DFT results

r2SCAN+rVV10+SOC gives triclinic C18H14O2Se2 (space group P-1) (+1.5% biaxial strain in the (010) plane, other dimensions held) (remark: doubtful) a hole mass (harmonic mean over directions) of 1.610 m_e.
GW (G₀W₀@r2SCAN) predicts that NaMgAs (space group P4/nmm) has a theoretical least direct gap of 2.30 eV, a quasiparticle weight at valence top of 0.76, a quasiparticle weight at conduction bottom of 0.79, a theoretical band gap with spin-orbit coupling of 2.22 eV and a theoretical least direct gap with spin-orbit coupling of 2.22 eV.
r²SCAN gives cubic K4BaU3O12 (space group Im-3m) a field gradient's asymmetry (U) of 0.00.
r²SCAN predicts that cubic LiSc2Ag (space group F-43m) has a least plasma energy over polarisations of 1.69 eV, a ratio of the second-greatest to the greatest of the three principal plasma energies of 1, a share of sunlight that a flat surface absorbs of 36 %, a transmittance of daylight through a film 10 nm thick of 32 %, a plasmonic quality −ε1/ε2 at 633 nm of 0.74 and a reflectance at 633 nm of 66 %.
r²SCAN gives tetragonal Y5Ru4Ga (space group P4/mmm) a resistivity times mean free path along worst axis of 15.2 ×10⁻¹⁶ Ω m².
r2SCAN+U gives SrNb4VO12 (space group P1) a volume of 13 Å³ per atom.
r²SCAN gives KLiS (space group P63/mmc) a quadrupole coupling size (Li) of 0.372 MHz, a highest NQR line (Li) of 0.186 MHz, a field gradient Vzz (S) of 1.33 ×10²¹ V/m², a field gradient's asymmetry (S) of 0.00, a quadrupole coupling size (S) of 2.24 MHz and a highest NQR line (S) of 1.12 MHz.
r²SCAN gives triclinic Ca2Ge2O6(O2) (space group P-1) a density of 3.42 g/cm³, an energy above competing phases of 78 meV/atom and a cohesive energy of 4.93 eV/atom.
r²SCAN predicts that rhombohedral CoPdSi4 (space group R-3m) has a bulk modulus of 165 GPa.
RPA@r2SCAN gives beta-Cr2N (space group P-31m) a formation energy of -0.4 eV per atom. As measured, it has a formation enthalpy of -30.8 kcal/mol (298.15 K, combustion calorimetry).
r²SCAN gives tetragonal Rh2PdZn9 (space group P4/mmm) a width of hyperbolic range of 0.00 eV and a mean interband ε2 from 800 to 2500 nm of 40.
r²SCAN predicts that orthorhombic BaCaMg (space group Imma) has a magnetisation of 0.001 T and a spin polarisation at Fermi level of 13 %.
r2SCAN+rVV10 gives the 189Os Mössbauer spectrum of triclinic Li2AgOsCl8 (space group P-1) an isomer shift against a source of ¹⁸⁹Ir (Os) of 0.48 mm/s.
r2SCAN and r2SCAN+rVV10 gives zinc-blende cadmium(II) telluride (remark: signs depend on the cell's orientation) an ions' part of the Pockels coefficient (r41) of -0.68 pm/V.
r²SCAN predicts that orthorhombic LiY2MnS5 (space group Cmc2_1) has a distance to the next valence band of its spin of 0.08 eV.
r2SCAN+rVV10 gives monoclinic K2MgPuSe4 (space group P2/m) a net magnetic moment of 0.0 μB per atom.
PBEsol predicts that Nb2PdS4 (space group C2/m) (remark: without LO-TO splitting) has a highest zone-center phonon frequency of 397 cm⁻¹.
HSE06 gives rhombohedral Mn3PaSe6 (space group R3) a theoretical band gap of 0.0 eV.
r2SCAN+rVV10 gives InBi (space group Fm-3m) a volume of 30 Å³ per atom. In the lab, InBi (P4/nmm) shows a volume of 29.88 Å³/atom (diffraction).
r2SCAN+rVV10 gives orthorhombic LaScCo2GeSi (space group Imm2) a density of states within about 0.4 eV of the Fermi level of 0.537 states/eV per atom.
r2SCAN+rVV10 shifted to the HSE06 gap gives monoclinic Ca2LaAgSe4 (space group P2/m) a theoretical onset above band gap of 1.13 eV, an onset of direct absorption at 10 per μm of 3.35 eV, a direct absorption at 589 nm of 0.0055 per μm and an efficiency of an ideal solar cell 0.5 μm thick by direct absorption of 4.9 %.
HSE06 predicts that trigonal Mo2TeSe2S (space group P3m1) has a theoretical band gap of 0.0 eV.
r²SCAN predicts that trigonal Mg3Pd2Pt (space group P-3m1) has a mean Bader basin volume (Mg) of 5.3 Å³, a mean Bader basin volume (Pd) of 24.3 Å³ and a mean Bader basin volume (Pt) of 28.8 Å³.
r2SCAN+rVV10 with HSE06 band edges predicts that the rhombohedral AgScO2(01-12)/cubic Si(111) interface, fit 2 has a valence offset (film less substrate) of -1.94 eV and a conduction offset (film less substrate) of 0.469 eV.